r²SCAN+rVV10 gives CsNpSe₂F (P2₁/m, no. 11) a m_e* along b of 5.1 m₀.

HSEsol gives MgCdZnO3 (R3m) a Debye temperature (elastic) of 354.9 K.

HSE06 hybrid DFT predicts that C16H18OS (P-1) has a computed smallest direct band-gap energy E_g,dir of 4.84 eV and a computed E_g (with SOC) of 4.82 eV.

r²SCAN with HSE06 band edges gives gallium-site silicon in monoclinic GaAlO₃ (in the growth that favours it most) an E_form (E_F at midgap) of -0.46 eV.

r²SCAN+rVV10 with HSE06 band edges predicts that Cmcm CaSO4(010) on Ia-3 Lu2O3(100) has a barrier height for holes going from CaSO₄ to Lu₂O₃ of -0.803 eV and a barrier height for electrons going from Lu₂O₃ to CaSO₄ of 1.70 eV.

r2SCAN meta-GGA predicts that Th₄P₃S (R3̄m, no. 166) has a real relative permittivity (n² − k²) at 633 nm of -2.3 and an absorptive part ε_2 of the complex permittivity for 633 nm light of 3.7.

SOGGA predicts that a neutral aluminum vacancy (site 2 of 5) in Ga₂Al₅As₇ (Cm, no. 8) (42-atom cell, from the pure elements) (remark: doubtful: it includes the strain energy of another functional's geometry) has an E_form of 3.93 eV.

r2SCAN meta-GGA predicts that alpha-Sr3(PO4)2 (R-3m) (at 300 K) has a κ_ph ∥ c of 2.0 W/(m·K).

r²SCAN+rVV10 predicts that 2H-NbSe2 (P63/mmc) (remark: metallic, and in good metals electrons carry most of the heat) has a Pugh's ductility index (B/G) of 1.83, a longitudinal sound velocity v_L of 3.57 km/s, a transverse wave speed c_T of 2.01 km/s, a mean sound velocity v_m of 2.23 km/s, a Debye characteristic temperature of 235 K and a minimum lattice contribution to the thermal conductivity of 0.53 W/(m·K). In experiments on it, the Debye temperature is 224 K (layered hexagonal, single crystal, calorimetric, specific heat).

r2SCAN meta-GGA gives Y₃AgC (Pm3̄m, no. 221) a magnetic moment per atom of 0.35 μB per atom.

HSE06 hybrid DFT gives Sn₃Ge₁₂Si (R3m, no. 160) a formation energy per atom of 0.06 eV per atom.

WC gives BaNi₃ (R3̄m, no. 166) (-1% uniaxial strain along [0001]) a near-Fermi-level density of states (DOS, window half-width ≈ 0.2 eV) of 0.949 states/eV per atom and an average v_F of 2.710 10⁵ m/s.

r2SCAN meta-GGA gives LaZr2Ir2 (I4/mmm) (at 2 GPa) a lattice parameter along the a axis of 4.544 Å, a c of 10.90 Å, a crystallographic density D_x of 10.42 g/cm^3, a mean NN distance of 2.806 Å, a shortest Zr–X distance (X in the first shell) of 2.682 Å and a largest Zr–ligand distance in the first coordination shell of 2.682 Å.

r2SCAN meta-GGA predicts that PdZrF6 (Fm-3m) has a magnetic moment per atom of 0.00 μB per atom.

r²SCAN+rVV10 predicts that LiBaTmCl₆ (P3̄1c, no. 163) has a hole effective mass in the ab plane of 11 m₀ and an effective hole mass along the crystallographic c axis of 5.5 m₀.

r²SCAN+rVV10 gives barium hydride bromide (BaHBr) (P4/nmm, no. 129) a mean atomic volume of 24.9 Å³ per atom. In the lab, BaHBr (P4/nmm) shows a volume of 25.30 Å³/atom (diffraction).

HSE06 hybrid DFT predicts that a hafnium self-interstitial in Hf₃GeO₈ (P4̄3m, no. 215) has a transition level ε(2-/3-) measured from the VBM of 5.90 eV and a transition level ε(2-/3-) measured down from the CBM of 0.21 eV.

r²SCAN+U+rVV10 gives NiCo₂SnO₆ (C2/m, no. 12) a formation energy per atom of -1.35 eV per atom.

r2SCAN meta-GGA predicts that 2H-La₂Co₇ has a crystallographic density D_x of 8.27 g/cm^3.

r²SCAN+SOC gives wurtzite BAs (P63mc) an intrinsic a-axis thermopower at 900 K of -279 μV/K and an intrinsic Seebeck coefficient along the c axis at 900 K of 333 μV/K.

r²SCAN+SOC predicts that SrCuScSe2S (Cmcm) (remark: The undoped crystal's own electrons and holes change the coefficient by 10 μV/K or more up to 10¹⁸ per cm³ at 900 K, and the second set's often at heavier doping and lower temperature too. Those values hang on the gap, and on giving electrons and holes the same relaxation time. r2SCAN usually makes a gap too narrow. HSE06 gives these bands a gap of 1.57 eV) has an intrinsic conductivity normalised by the relaxation time τ at 600 K of 0.00038 ×10¹⁸ per Ω m s and an intrinsic conductivity normalised by the relaxation time τ at 900 K of 0.016 ×10¹⁸ per Ω m s.

r²SCAN+rVV10 gives CsBiSnI6 (P312) an energy above the hull (EAH) of 58 meV per atom, a cohesion energy of 2.49 eV per atom, a crystallographic density D_x of 4.52 g/cm^3 and a formation enthalpy with spin-orbit coupling of -0.720 eV per atom.

r2SCAN meta-GGA gives V₃CP (Pnma, no. 62) a small-sphere absorption in water over the 400–700 nm range of 14 μm²/μm³ and a small-sphere absorption in water over the 700–1350 nm range of 4.1 μm²/μm³.

r2SCAN meta-GGA gives Ca₂AuGa₃ (Fmmm, no. 69) a crystallographic density D_x of 6.23 g/cm^3.

r2SCAN meta-GGA gives BaPuAu₂Sn₂ (P3̄m1, no. 164) a formation energy per atom of -0.75 eV per atom.

r²SCAN+rVV10 gives a SrCuAs(112̄0) (P6₃/mmc)/ThSe₂(001) (Pnma) junction an interfacial work of separation of 1.42 J m⁻², a minimum distance across the interface d_min of 2.47 Å and an interface dipole (ID) of -0.43 eV.

PET-MAD-S 1.6 (machine-learned potential) predicts that Mg₂Zn₃Se₂Te₃ (R3m, no. 160) has a mean atomic volume of 27.9 Å³ per atom.

r2SCAN meta-GGA gives YMnSi (P4/nmm) a C11 of 165 GPa, a C12 of 38.8 GPa, a C13 of 51.7 GPa, a C33 of 160 GPa and a C44 of 68.4 GPa.

r2SCAN meta-GGA predicts that BaMg10Au2 (Fmmm) has a Ba-5d N(E_F) per eV per Ba atom of 1.54 and an Au-5d N(E_F) per eV per Au atom of 0.093.

r²SCAN+rVV10 gives a LaRu₂(110) (Fd3̄m)/PbS(110) (Fm3̄m) junction a minimum distance across the interface d_min of 2.32 Å.

HSE06+SOC predicts that p-type carriers in actinium oxide (Ac₂O₃) (P3̄m1, no. 164) has a Seebeck coefficient S at room temperature and doping concentration 1e+18 cm⁻³ of 740 μV/K, a Seebeck coefficient S at room temperature and doping concentration 1e+19 cm⁻³ of 542 μV/K, a Seebeck coefficient S at room temperature and doping concentration 1e+20 cm⁻³ of 345 μV/K and a Seebeck coefficient S at room temperature and doping concentration 1e+21 cm⁻³ of 157 μV/K.

r²SCAN+rVV10 gives IrSI (Pmmn, no. 59) a ⟨q_Bader⟩(Ir) of 0.46 e, a ⟨q_Bader⟩(S) of -0.33 e and a ⟨q_Bader⟩(I) of -0.13 e.